Calculated properties

Crystal & Space group & System & Functional & Remark & Result & observed \\
\hline
Fe-Sn compound Fe$_9$Sn & P4/m, #83 & (120) face & DFT-r2SCAN & - & work function 3.92 eV & - \\
Ru2FeSi & P4/mmm & - & DFT-r2SCAN & - & plasma frequency 4.91 eV; rms Fermi velocity 5.74 ×10⁵ m/s; resistivity times mean free path 13.2 ×10⁻¹⁶ Ω m²; lowest plasma frequency 2.32 eV; highest plasma frequency 5.79 eV; resistivity times mean free path along best axis 9.53 ×10⁻¹⁶ Ω m² & - \\
Ni3C & R-3c & (11-26) surface, no spin & DFT-r2SCAN & - & surface energy 2.18 J/m² & - \\
C40 CrSi2 & P6222 & - & DFT-PBEsol & without LO-TO splitting & top optical phonon 483 cm⁻¹ & highest zone-centre phonon 456 cm⁻¹ (single crystal, 295 K, circularly polarised Raman) \\
lanthanum rhodium carbide (La$_6$Rh$_2$C) & P2$_1$/c, #14 & - & DFT-r2SCAN & - & nearest neighbours (La–C) 2.58 Å; nearest neighbours (La–Rh) 2.73 Å & - \\
strontium iron chromium oxide (Sr$_2$FeCrO$_6$) & P1, #1 & - & r2SCAN+U & - & mean Bader basin volume (Sr) 15.2 Å³; mean Bader basin volume (Fe) 7.2 Å³; mean Bader basin volume (Cr) 6.2 Å³; mean Bader basin volume (O) 11.9 Å³ & - \\
Co-Ni compound Co$_7$Ni$_5$ & Pmm2, #25 & - & DFT-r2SCAN & - & plasma frequency 6.17 eV; rms Fermi velocity 3.94 ×10⁵ m/s; resistivity times mean free path 8.01 ×10⁻¹⁶ Ω m²; lowest plasma frequency 5.71 eV; highest plasma frequency 6.91 eV; resistivity times mean free path along best axis 5.46 ×10⁻¹⁶ Ω m² & - \\
Li$_3$Zn$_2$SbO$_6$ & C2/m, #12 & $\mathrm{Sb_{Zn}}$ & r2SCAN with HSE06 band edges & further charges may be stable & emission width at 300 K (hole capture at charge +1) 0.73 eV & - \\
ZnIn2SeS3 & P1 & - & DFT-HSE06 & - & calculated least direct gap 2.35 eV & - \\
TiTaNb14 & Cmmm & - & DFT-r2SCAN & - & states at the Fermi level 1.42 per eV per atom & - \\
cesium rubidium neptunium bromide (Cs$_2$RbNpBr$_6$) & P2$_1$/c, #14 & - & r2SCAN+U & - & energy of formation -2.04 eV per atom & - \\
Tl$_2$GeSe$_3$ & P$\bar{1}$, #2 & $\mathrm{Va_{Se}}$, site 2i at 0.24 0.78 0.08 & DFT-HSE06 & further charges may be stable; From another starting structure this defect rearranged the whole cell, so a lower form exists, its energies are upper limits, and its levels may be wrong & transition level above valence band (+2/0) 0.18 eV; transition level below conduction band (+2/0) 1.41 eV & - \\
Ca$_3$Mn$_2$Si$_3$O$_{12}$ & I4$_1$/a, #88 & - & r2SCAN+U & - & mean electron mass 19.00 electron masses & - \\
silver magnesium tin telluride (AgMgSn$_2$Te$_4$) & P2/m, #10 & - & r2SCAN+rVV10 & - & colour CIELAB (L*) 73; colour CIELAB (a*) 6; colour CIELAB (b*) -7; colour CIELAB (C*) 9 & - \\
CaCm$_2$Te$_4$ & P2/m, #10 & - & DFT-HSE06 & - & calculated band gap 1.29 eV & - \\
orthorhombic BaBr2 & Pnma & - & HSEsol & - & energy of formation -2.47 eV per atom & formation enthalpy -757.2 kJ/mol (quoted from a thermochemical compilation) \\